GGA-PBEsol run on tetragonal ZnAu2Al in No. 123 finished: average volume per atom = 15.6 A^3/atom
r²SCAN run on tetragonal CaRh4Ge6 in No. 121 finished: average volume per atom = 17.5 A^3/atom
r²SCAN+rVV10 run on tetragonal Mn2IrRh2PtAl2 in No. 115, ordered, space group P-4m2, 33% unlike pairs finished: average volume per atom = 13.7 A^3/atom
r²SCAN+rVV10 run on BaSe2 in Cm finished: average volume per atom = 35.7 A^3/atom [observed: BaSe2 (C2/c): volume = 33.10 Å³/atom (diffraction)]
r²SCAN run on orthorhombic TaNb2Sn in No. 40 finished: average volume per atom = 18.6 A^3/atom
r²SCAN run on orthorhombic LaPdSi2 in No. 63 finished: average volume per atom = 19.7 A^3/atom
r²SCAN run on tetragonal Ta5Mo4Ni in No. 123 finished: average volume per atom = 16.2 A^3/atom
r²SCAN run on hexagonal Hf3Tl2B4 in No. 187 finished: average volume per atom = 14.5 A^3/atom
r²SCAN run on tetragonal HfNbNi2 in No. 129 finished: average volume per atom = 14.9 A^3/atom
r²SCAN run on Ba3AgAu in P-1 finished: average volume per atom = 41.7 A^3/atom
GGA-PBEsol run on tetragonal Sn4Pb in No. 87 finished: average volume per atom = 27.3 A^3/atom
r²SCAN run on monoclinic Cu2Ga2TeS3 in No. 5 finished: average volume per atom = 20.6 A^3/atom
r²SCAN run on Zr6MoAu in I4/mmm finished: average volume per atom = 21.1 A^3/atom
r²SCAN run on tetragonal SrMg2PtZn in No. 107 finished: average volume per atom = 22.9 A^3/atom
r²SCAN run on Y2AgIn3 in Fmmm finished: average volume per atom = 24.4 A^3/atom
r²SCAN run on ScNiPtZn in I-4m2 finished: average volume per atom = 14.6 A^3/atom
r²SCAN+rVV10 run on CdSn2 in R-3m finished: average volume per atom = 38.8 A^3/atom
r²SCAN+U run on Ni0.75Zn0.25TiO3 in R-3, random alloy finished: average volume per atom = 10.2 A^3/atom
r²SCAN+rVV10 run on orthorhombic WMoTe4 in No. 35 finished: average volume per atom = 26.3 A^3/atom
r²SCAN run on Co8Al in I4/mmm finished: average volume per atom = 11.1 A^3/atom
MACE-MPA-0 (machine-learned potential) run on orthorhombic IrPt in No. 51 finished: average volume per atom = 15.1 A^3/atom
r²SCAN run on rock-salt SnAs in No. 225 finished: average volume per atom = 23.8 A^3/atom
r²SCAN run on trigonal BaTa2O6 in No. 162 finished: average volume per atom = 15.7 A^3/atom
r²SCAN run on fergusonite LaNbO4 in No. 15 finished: average volume per atom = 14.0 A^3/atom [observed: volume = 13.85 Å³/atom (diffraction)]